HSE06 run on PbLa₂Br₂ (R-3m) finished: calculated band-gap energy = 0.50 eV
HSE06 run on K2S2O6 (P321) finished: calculated band-gap energy = 7.01 eV
HSE06 run on beta-Mg₃As₂ (P-3m1) finished: calculated band-gap energy = 1.53 eV [measured: Mg3As2 (cubic, Ia-3): band gap 2.6 eV]
r2SCAN run on SnS (I4/m) finished: calculated band-gap energy = 1.32 eV [measured: SnS (alpha-SnS, orthorhombic Pnma): band gap 1.05 eV]